Computed values

Within PW91, fcc Ir (Fm-3m) is found to have a volume of 14.5 Å³/atom. As measured, it has a volume of 14.15 Å³/atom (diffraction).

Ge3N8Si3 (R-3m) (+1.5% (0001) biaxial strain) was studied in SevenNet-0 (machine-learned potential), where its volume equals 9.6 Å³/atom.

Within LAK, B2 RhAl (Pm-3m) is found to have a volume of 13.5 Å³/atom.

Within PBE, HgNa2Se2 (I4/mmm) is found to have a volume of 30.9 Å³/atom.

Within GFN1-xTB (tight binding), SiSn (P-6m2) (-0.8% (0001) biaxial strain) is found to have a volume of 27.1 Å³/atom.

NaLaTiO4 (P4/nmm) was studied in r2SCAN, where its volume equals 13.2 Å³/atom.

anatase O2Ti (pressurized to 2.5 GPa) was studied in PET-OMAD-S (machine-learned potential), where its volume equals 11.1 Å³/atom. Experimentally, O2Ti (I41/amd) at ambient pressure has a volume of 11.37 Å³/atom (298 K, diffraction).

moschelite (HgI) (uniaxial strain ∥ [100]: +1.5%) was studied in rev-vdW-DF2, where its volume equals 36.0 Å³/atom. Experimentally, unstrained HgI (I4/mmm) has a volume of 35.39 Å³/atom (diffraction).